DFT results

Hg3ZrTe2Br6 (P-3m1) was studied in r2SCAN+rVV10, where its atomic volume equals 33.4 Å³ per atom.

As measured, SiC (P63mc) at ambient pressure has a volume of 10.34 Å³/atom (diffraction). Within r²SCAN, 2H-SiC (at 6 GPa) is found to have an atomic volume of 10.1 Å³ per atom.

Experiment gives HfH2 (I4/mmm) a volume of 8.77 Å³/atom (diffraction). Within PBEsol, ε-HfH2 is found to have an atomic volume of 8.5 Å³ per atom.

Within HSE06, NaZn(SO4)F (C2/c) is found to have an atomic volume of 11.8 Å³ per atom.